Simulation summary

compound & space group & system & observed & functional & remark & result \\
\hline
L21 SnPd$_2$Y & - & at 7.5 GPa & - & AM05 & - & frequency of the lowest Γ-point optical mode (negative values denote imaginary frequencies) 86.48 cm⁻¹ \\
delta-WN & - & under +1.5% shear between [0001] and [1$\bar{1}$00] & - & PET-OMat-S (machine-learned potential) & - & frequency of the lowest Γ-point optical mode (negative values denote imaginary frequencies) 315.1 cm⁻¹ \\
TiWS$_2$Se$_2$ & P$\bar{6}$m2 & - & - & optB88-vdW & - & frequency of the lowest Γ-point optical mode (negative values denote imaginary frequencies) 20.14 cm⁻¹ \\
HfSeH$_2$ & R$\bar{3}$m & -1% isotropic strain within the (0001) plane & - & MACE-MPA-0+D3(BJ) (machine-learned potential) & - & frequency of the lowest Γ-point optical mode (negative values denote imaginary frequencies) 50.23 cm⁻¹ \\
Sn$_2$ZrSr$_2$BaO$_9$ & P3m1 & - & - & MACE-MPA-0 (machine-learned potential) & - & frequency of the lowest Γ-point optical mode (negative values denote imaginary frequencies) -120.1 cm⁻¹ \\
Mo$_3$B$_4$ & Immm & - & - & GGA-PBEsol & - & frequency of the lowest Γ-point optical mode (negative values denote imaginary frequencies) 103.1 cm⁻¹ \\
WAl2 & Cmcm & - & - & optB88-vdW & - & frequency of the lowest Γ-point optical mode (negative values denote imaginary frequencies) 117.6 cm⁻¹ \\
AlLaSeS & Pm & - & - & DFT-LDA & - & frequency of the lowest Γ-point optical mode (negative values denote imaginary frequencies) 116.3 cm⁻¹ \\
LuBaO$_6$Br & P312 & using the BaLuO$_6$I cell parameters & - & r²SCAN & - & frequency of the lowest Γ-point optical mode (negative values denote imaginary frequencies) 72.26 cm⁻¹; ε$_∞$ (isotropic average) 3.551; polarization-averaged long-wavelength refractive index 1.885 \\
GeSi3C4 & P-4m2 & +3% uniaxial strain along [001] & - & r²SCAN & - & frequency of the lowest Γ-point optical mode (negative values denote imaginary frequencies) 210.1 cm⁻¹; ε$_∞$ (isotropic average) 6.839; polarization-averaged long-wavelength refractive index 2.615 \\
ordered Ta$_{0.5}$Nb$_{2.5}$In & I4/mmm & - & - & PET-OMAD-S (machine-learned potential) & - & frequency of the lowest Γ-point optical mode (negative values denote imaginary frequencies) 74.70 cm⁻¹ \\
SiSSe & Ima2 & +1% biaxial strain in the (010) plane & - & PET-OMAD-S+D3(BJ) (machine-learned potential) & doubtful: it relaxed to a cell whose proportions differ from the given one's by over 8% & frequency of the lowest Γ-point optical mode (negative values denote imaginary frequencies) 74.13 cm⁻¹ \\
Pb3SnO6 & R-3 & at 3 GPa & - & DFT-LDA & - & frequency of the lowest Γ-point optical mode (negative values denote imaginary frequencies) 67.66 cm⁻¹ \\
2H-SnS2 & P-3m1 & +2.25% shear strain between [1-100] and [0001] & SnS2 (P-3m1): thermal conductivity 3.45 W/(m K) (nanostructure, 16 nm, in the basal plane, 295 K, microfabricated thermoelectric measurement platform) & r2SCAN+D3(BJ) & - & frequency of the lowest Γ-point optical mode (negative values denote imaginary frequencies) 207.2 cm⁻¹; orientation-averaged phonon thermal conductivity at room temperature 11.53 W/(m·K); lattice thermal conductivity perpendicular to the c axis at room temperature 16.23 W/(m·K); mean phonon thermal conductivity κ$_{ph}$ at room temperature, excluding phonon-isotope scattering 11.78 W/(m·K) \\
Tl3TaS4 & I-43m & - & - & r²SCAN & - & frequency of the lowest Γ-point optical mode (negative values denote imaginary frequencies) 25.51 cm⁻¹ \\
TaTi$_3$C & Pm$\bar{3}$m & - & - & GGA-PBEsol & - & frequency of the lowest Γ-point optical mode (negative values denote imaginary frequencies) 159.6 cm⁻¹ \\
Zr$_2$Hf & P6/mmm & under biaxial strain of -1.5% in the (0001) plane, other dimensions fixed & - & HSE03 & - & frequency of the lowest Γ-point optical mode (negative values denote imaginary frequencies) 115.3 cm⁻¹ \\
cubic perovskite MgCsCl$_3$ & - & - & - & GGA-PBEsol & - & frequency of the lowest Γ-point optical mode (negative values denote imaginary frequencies) 80.38 cm⁻¹; orientation-averaged phonon thermal conductivity at room temperature 1.442 W/(m·K); mean phonon thermal conductivity κ$_{ph}$ at room temperature, excluding phonon-isotope scattering 1.461 W/(m·K); ε$_∞$ (isotropic average) 3.097; polarization-averaged long-wavelength refractive index 1.760; Δn (n$_e$ − n$_o$) 0.000 \\
GeSc2STe3 & R3m & -1% biaxial strain in the (0001) plane & - & r2SCAN+rVV10 & - & frequency of the lowest Γ-point optical mode (negative values denote imaginary frequencies) 35.67 cm⁻¹ \\
TiZrGe & P4/nmm & - & - & GGA-PBEsol & - & frequency of the lowest Γ-point optical mode (negative values denote imaginary frequencies) 119.8 cm⁻¹; phonon resistivity ρ$_{ph}$ perpendicular to c at room temperature 26.53 uOhm cm; c-axis ρ$_e$-ph at room temperature 92.10 uOhm cm; electron-phonon interaction constant lambda 0.404; electron mean free path at room temperature 3.716 nm \\
SnRh & P6$_3$/mmc & using the RhBi cell parameters & - & DFT-LDA & - & frequency of the lowest Γ-point optical mode (negative values denote imaginary frequencies) 107.4 cm⁻¹ \\
PtPdNb & Imm2 & using the NbCoPd cell parameters & - & PET-OMat-S (machine-learned potential) & doubtful & frequency of the lowest Γ-point optical mode (negative values denote imaginary frequencies) 169.1 cm⁻¹ \\
AlBAs2 & P-4m2 & +1.5% biaxial strain in the (001) plane, other dimensions held & - & r²SCAN & - & frequency of the lowest Γ-point optical mode (negative values denote imaginary frequencies) 88.03 cm⁻¹ \\
Au$_5$Ti & Cmmm & at 5 GPa & - & r²SCAN & - & frequency of the lowest Γ-point optical mode (negative values denote imaginary frequencies) 57.10 cm⁻¹ \\
Ba3Ga2O6 & I4/mmm & on the lattice of Sr3Ga2O6 & - & GGA-PBEsol & - & frequency of the lowest Γ-point optical mode (negative values denote imaginary frequencies) 69.30 cm⁻¹ \\
chalcopyrite ZnGeSb$_2$ & I$\bar{4}$2d & +1.5% isotropic strain within the (001) plane & - & DFT-LDA & - & frequency of the lowest Γ-point optical mode (negative values denote imaginary frequencies) 52.54 cm⁻¹ \\
Ga$_4$N$_3$P & P$\bar{4}$3m & - & - & r²SCAN & - & frequency of the lowest Γ-point optical mode (negative values denote imaginary frequencies) 157.9 cm⁻¹; orientation-averaged phonon thermal conductivity at room temperature 53.95 W/(m·K); mean phonon thermal conductivity κ$_{ph}$ at room temperature, excluding phonon-isotope scattering 57.31 W/(m·K) \\
LaCo & R-3m & - & - & r²SCAN & - & frequency of the lowest Γ-point optical mode (negative values denote imaginary frequencies) 25.55 cm⁻¹ \\
KAlGeO4 & I-4 & on the lattice of KAlSiO4 & - & r²SCAN & - & frequency of the lowest Γ-point optical mode (negative values denote imaginary frequencies) 104.7 cm⁻¹; ε$_∞$ (isotropic average) 2.458; polarization-averaged long-wavelength refractive index 1.568; Δn (n$_e$ − n$_o$) -0.008 \\
BeMg3Te3S & Cm & - & - & r²SCAN & - & frequency of the lowest Γ-point optical mode (negative values denote imaginary frequencies) 71.76 cm⁻¹; ε$_∞$ (isotropic average) 5.238; polarization-averaged long-wavelength refractive index 2.289 \\
BiAsSe & C2/m & at 1 GPa & - & rVV10 & - & frequency of the lowest Γ-point optical mode (negative values denote imaginary frequencies) -35.05 cm⁻¹ \\
AlBAsSb & Pmm2 & -0.5% isotropic strain within the (001) plane & - & r²SCAN & - & frequency of the lowest Γ-point optical mode (negative values denote imaginary frequencies) 86.91 cm⁻¹; orientation-averaged phonon thermal conductivity at room temperature 52.64 W/(m·K); mean phonon thermal conductivity κ$_{ph}$ at room temperature, excluding phonon-isotope scattering 54.79 W/(m·K) \\